Simulation summary

With a dielectric-dependent hybrid + SOC, we obtain for Sr0.5Pb0.5Zr0.75Ti0.25O3/LaLuO3 on Sr0.5Pb0.5Zr0.75Ti0.25O3(001) a valence band offset (first layer relative to the second layer) of 0.338 eV, a calculated E_g(first layer) of 3.391 eV and a calculated E_g(second layer) of 6.577 eV.
With r²SCAN, we obtain for ErPdGe [Imm2] a compression modulus of 113 GPa.
Calculations on Cd2Pb2SeS3 [#5] (using the Cd2Hg2SeS3 cell parameters) with HSE06 yield a lowest optical phonon frequency at Γ (imaginary shown as negative) of -50.78 1/cm.
With r2SCAN+rVV10, we obtain for C13H16N2O3 [P-1] a ΔE_hull of 154 meV/atom, a cohesive energy of the solid of 4.84 eV per atom and a density of 1.44 g/cc.
With OFR2, we obtain for Hf3Nb3CoSb2 [#189] an electronic DOS in a window of about ±0.4 eV centered on the Fermi energy of 0.567 states/eV per atom.
Calculations on La2ZnSi [#26] with MACE-MPA-0 (machine-learned potential) yield a volume per atom of 27 Å³/atom.
Calculations on K3NpO4(OH)2·2H2O [#14] (T/K = 300) with r²SCAN yield a frequency at 50% cumulative lattice thermal conductivity for 100 nm grains of 40 1/cm and a frequency at 90% cumulative lattice thermal conductivity for 100 nm grains of 152 1/cm.
Calculations on Bi2NiCoO6 [#14] with HSE06 yield a calculated band gap in one spin channel of 2.80 eV.
Calculations on full-Heusler MnPd2Sn with r²SCAN yield a volume per atom of 16 Å³/atom. As measured, MnPd2Sn (Fm-3m) has a volume of 16.25 Å³/atom (diffraction).
With r2SCAN+U, we obtain for Sr2CoTiO6 [#123] a bare Drude plasma energy of 2.20 eV, a solar absorptance of an opaque sample of 73 %, a daylight transmission at 10 nm thickness of 54 %, a hyperbolic bandwidth of 0.00 eV and an average interband contribution to Im(ε) in the 800–2500 nm range of 3.5.
With vdW-DF3-opt1, we obtain for Sn2ZrF8 [C2/m] an E_f of -3.0 eV per atom.
Calculations on AlV2O4 [#141] with r²SCAN yield a nearest-neighbour Al–O distance of 1.78 angstrom and a nearest-neighbour V–O distance of 2.05 angstrom.
Calculations on interstitial B diffusion in zinc telluride (singly positive) with r²SCAN (remark: this method missed its lab check) yield a three-dimensional diffusion barrier of 0.68 eV.
Calculations on BaPt2As [#122] with HISS yield a shear modulus (VRH average) of 20.84 GPa, a polycrystalline Young's modulus (Hill) of 57.65 GPa, an elastic tensor component C11 of 128.4 GPa, an elastic tensor component C12 of 29.39 GPa, an elastic tensor component C13 of 63.02 GPa and an elastic tensor component C33 of 220.9 GPa.
With r²SCAN, we obtain for L12 ScAl3 [Pm-3m] a square root of the per-axis mean-square displacement (MSD) of Sc at 298 K of 0.065 angstrom and a square root of the per-axis mean-square displacement (MSD) of Al at 298 K of 0.078 angstrom.
With r2SCAN+rVV10, we obtain for YRu3P4 [#2] a density of 7.01 g/cc, a signed distance to the hull of all other phases (positive above) of 65 meV/atom, a cohesive energy of the solid of 5.74 eV per atom and a density of states at the Fermi level of 0.25 per eV per atom.